DFT-PBEsol gives Lu2BiSbO6 [R3, no. 146] (-1% (0001) biaxial strain) a V/N of 15 A^3/atom.
DFT-r2SCAN predicts that Y3Co [Pnma, no. 62] has a V/N of 26 A^3/atom.
DFT-r2SCAN gives LiLa2CuO2Te2 [P-4m2, no. 115] a V/N of 21 A^3/atom.
TPSS predicts that chalcopyrite magnesium silicon nitride [I-42d, no. 122] has a V/N of 11 A^3/atom.
r²SCAN+rVV10 predicts that cobalt monocarbide [P3m1, no. 156] has a V/N of 9 A^3/atom.
DFT-r2SCAN predicts that MnRuRhGe [F-43m, no. 216] has a V/N of 14 A^3/atom.
MACE-MPA-0 (machine-learned potential) gives CaRuO4 [I41/a] (+0.5% biaxial strain in the (001) plane) a V/N of 14 A^3/atom.
DFT-r2SCAN gives NASICON-type Na4Hf2Ge3O12 a V/N of 14 A^3/atom. As measured, Na4Hf2Ge3O12 (R-3c) has a volume of 13.04 Å³/atom (diffraction).
optB88-vdW predicts that C2H6IBi [Pbca, no. 61] has a V/N of 16 A^3/atom.
r²SCAN+rVV10 gives NiBSb2 [C2/m, no. 12] (spin-paired calculation) a V/N of 18 A^3/atom.
DFT-r2SCAN predicts that Y2Rh5B2Sb [P4/mbm] has a V/N of 15 A^3/atom.
r²SCAN+rVV10 gives ordered Sr0.5Ca0.5Bi [P-6m2, no. 187] a V/N of 37 A^3/atom.
PET-OMat-S (machine-learned potential) predicts that Sc4AsSe3 [Cmmm, no. 65] (+3% (001) biaxial strain) has a V/N of 21 A^3/atom.
r²SCAN+U gives CuPt3O4 [Cmmm, no. 65] a V/N of 12 A^3/atom.
DFT-r2SCAN gives LaSnAgN [Cmcm] a V/N of 20 A^3/atom.
DFT-r2SCAN predicts that Gd6NiTe2 [P-62m, no. 189] has a V/N of 28 A^3/atom.
DFT-PBEsol predicts that Hf2CSe [R3m, no. 160] has a V/N of 15 A^3/atom.
DFT-r2SCAN predicts that Zr4Ni7Ge6 [Im-3m] has a V/N of 14 A^3/atom.
r²SCAN+rVV10 predicts that RhS2O6F2 [P-1, no. 2] has a V/N of 13 A^3/atom.
DFT-r2SCAN gives CaCo2Ge2 [I4/mmm, no. 139] a V/N of 16 A^3/atom.
DFT-PBEsol predicts that Hg2Zn3S2Te3 [Imm2] (+2% uniaxial strain along [100]) has a V/N of 27 A^3/atom.
r²SCAN+rVV10 predicts that Cs2YGaBr6 [P21/c, no. 14] has a V/N of 37 A^3/atom.
DFT-r2SCAN predicts that LiCa2Zn2P3 [P63/mmc] has a V/N of 19 A^3/atom.
PET-OMAD-S+D3(BJ) (machine-learned potential) predicts that delafossite silver gallium oxide [R-3m, no. 166] has a V/N of 12 A^3/atom. Measurements on AgGaO2 (Pna21) find a volume of 13.59 Å³/atom (293 K, diffraction).
HSEsol predicts that Ag8In8OTe15 [C2, no. 5] has a V/N of 31 A^3/atom.
DFT-HSE06 gives stannite-type CZGSe (+2% (001) biaxial strain) a V/N of 22 A^3/atom. Measurements on unstrained Cu2ZnGeSe4 (I-42m) find a volume of 21.73 Å³/atom (diffraction).
DFT-PBEsol predicts that LaZrCo2SiGe [P2/m, no. 10] (superlattice with a 1 + 1 repeat) has a V/N of 18 A^3/atom.
DFT-r2SCAN predicts that LaAlP2 [Pnma, no. 62] has a V/N of 23 A^3/atom.
DFT-r2SCAN gives ordered Sn0.5Ge0.5S2 [I-4, no. 82] a V/N of 27 A^3/atom.
optB88-vdW predicts that BeZnSi2Sb4 [I-4, no. 82] has a V/N of 27 A^3/atom.
DFT-r2SCAN gives Sr2Cu3ZnAl4 [P-4m2, no. 115] a V/N of 19 A^3/atom.
DFT (LDA) predicts that Ga2Al2N3As [Cmm2, no. 35] has a V/N of 13 A^3/atom.